First-principles data

Formula; Space group; System; Functional; Remark; Calculated VBM–CBM gap [eV]; lab value
Ga3 Ge2 O10 Pr3 S3; P-62c, #190; -; BLYP; 4f levels left out; 2.86; -
argyrodite Ag8GeS6; -; using the r²SCAN-relaxed structure; HSE06 with spin-orbit coupling; -; 1.53; band gap 1.4 eV (single crystal)
chalcopyrite CdGeP2; I-42d, #122; -; evGW0; -; 1.73; band gap 1.8 eV (chalcopyrite, 298 K)
Rh2Sb; Pnma; (100) surface, 8.5 Å film; HSE; -; 0.00; -
P4 Sr3 Zn2; C2/m, #12; -; HSE; -; 0.25; -
Heusler FeCo2Ge; Fm-3m; -1% biaxial strain in the (110) plane; r²SCAN; -; 0.00; -
Ce1 K3 Np2 O9; Cm, #8; -; HSE; -; 2.74; -
Ba1 Se4 Sr1 Ti1; P21/m, #11; -; PBE0+SOC; -; 3.33; -
S1 Se1 Sr2; P4/mmm, #123; -; HSE; -; 3.22; -
Cu3 Se3 Y1; R-3, #148; -; HSE; -; 1.96; Cu3 Se3 Y1 (trigonal, P-3): band gap 0.88 eV (thermal gap from conductivity)
(11-20) Ag3 Al1 surface; P-6m2, #187; film thickness 7.2 Å; HSE; -; 0.00; -
Al2 Pt2 Ta1 V1; P-4m2, #115; -; HISS; -; 1.28; -
Cu1 P1 Sr1; P63/mmc, #194; -; HSE; -; 0.36; -
(100) Ta1 Zn8 surface; I4/mmm, #139; film thickness 8.2 Å; HISS; -; 0.00; -
Ba3Zr2PbO9; P-3m1; -1.5% biaxial strain in the (0001) plane; TASK; -; 3.88; -
Li2 O4 Pb1 Rb2; C2/m, #12; -; r²SCAN; -; 2.08; -
In1 N6 Sc5; P-3m1, #164; -; DFT-LDA; -; 0.28; -
C17H12BrFN2O2; P-1; -; r2SCAN+rVV10; -; 2.18; -
Al1 Mg14 Zn1; Amm2, #38; -; r²SCAN; -; 0.00; -
Ag5 Au5 Pt2; Pmmm, #47; uniaxially strained by +2% along [010], zero transverse strain; GGA-PBEsol; -; 0.00; -
Cl6 Na1 V2; C2/m, #12; -; r2SCAN+U; -; 0.00; -
Co1 F6 Rh1; C2, #5; -; HSE; -; 0.97; -
C16H12BF4FeNO2; P-1, #2; -; HSE; -; 3.76; -
rock-salt CaTe; Fm-3m, #225; -; HSE; -; 2.29; optical gap 4.1 eV
NaMo2O2(PO4)(P2O7); P-1; -; HSE; -; 3.26; -
Al1 F5 Tl2; Cmcm, #63; -; r²SCAN; -; 4.25; -
LiGeTaO5; C2/c; -; HSE; -; 5.49; -
Ge1.5Si1.5N4; P63/m; random alloy; HSE; -; 4.86; -
YAg5Te4; Immm; -; HSE; -; 0.73; -
Sr2Al2Ge2P; C2/m; -; r²SCAN; -; 0.00; -
Fe1 Ge1 N1 Sr2; P21/m, #11; -; HSE; -; 0.00; -
double perovskite LiLa2NbO6; -; -; HSEsol; -; 5.15; -